[GGA-PBEsol] Na2PtC6N6 (space group P-31m): shear modulus (Hill average) = 9.04 GPa, Young's modulus (Hill average) = 23.58 GPa, elastic constant C11 = 24.94 GPa, elastic constant C12 = 13.42 GPa, elastic constant C13 = 18.66 GPa
[AM05] PbRhTiLi (space group F-43m, no. 216): shear modulus (Hill average) = 46.68 GPa, Young's modulus (Hill average) = 124.6 GPa, elastic constant C11 = 170.8 GPa, elastic constant C12 = 102.3 GPa, elastic constant C44 = 57.44 GPa
[PET-MAD-S 1.6 (machine-learned potential)] Al2In4Ca3 (space group C2/m, no. 12): shear modulus (Hill average) = 30.12 GPa, Young's modulus (Hill average) = 72.17 GPa, Poisson's ratio (Hill average) = 0.198, longitudinal speed of sound in a polycrystal = 4.169 km/s, transverse speed of sound in a polycrystal = 2.558 km/s, elastic Debye temperature = 286.0 K
[r²SCAN] Sn (space group Cmcm, no. 63): shear modulus (Hill average) = 20.27 GPa, Young's modulus (Hill average) = 51.49 GPa, Poisson's ratio (Hill average) = 0.270, Vickers hardness (empirical estimate) = 3.061 GPa, longitudinal speed of sound in a polycrystal = 3.527 km/s, transverse speed of sound in a polycrystal = 1.980 km/s [observed: Sn (I41/amd): shear modulus = 18.4 GPa (cast), Young's modulus = 55 GPa (polycrystal, rolled), Poisson's ratio = 0.36, Vickers hardness = 0.05 GPa, transverse speed of sound = 1670 m/s (298 K, rolled); Sn (phase not stated): longitudinal speed of sound = 3.32 km/s (bulk (plate) velocity)]
[HSE06] In2ScCu3O6 (space group C2/m, no. 12): shear modulus (Hill average) = 42.15 GPa, Young's modulus (Hill average) = 114.9 GPa, energy of mixing from CuInO2 and CuScO2 in the R-3m structure = 18.15 meV/atom, Poisson's ratio (Hill average) = 0.363, longitudinal speed of sound in a polycrystal = 5.828 km/s, transverse speed of sound in a polycrystal = 2.701 km/s
[PET-OMat-S (machine-learned potential)] MnScCsI6 (space group P312, no. 149): shear modulus (Hill average) = 4.46 GPa, Young's modulus (Hill average) = 11.67 GPa, elastic constant C11 = 21.05 GPa, elastic constant C12 = 8.55 GPa, elastic constant C13 = 6.81 GPa, elastic constant C33 = 10.63 GPa
[SevenNet-l3i5 (machine-learned potential)] ordered SrSi0.5Ge0.5O3 (space group Pmma, no. 51), superlattice period 2 + 2: shear modulus (Hill average) = 114.6 GPa, Young's modulus (Hill average) = 283.9 GPa, Poisson's ratio (Hill average) = 0.238, longitudinal speed of sound in a polycrystal = 7.627 km/s, transverse speed of sound in a polycrystal = 4.470 km/s, elastic Debye temperature = 668.2 K
[PET-OMat-S (machine-learned potential)] PbSn4Si3 (space group R3m, no. 160): shear modulus (Hill average) = 21.82 GPa, Young's modulus (Hill average) = 55.99 GPa, elastic constant C11 = 72.84 GPa, elastic constant C12 = 28.46 GPa, elastic constant C13 = 24.97 GPa, elastic constant C33 = 85.43 GPa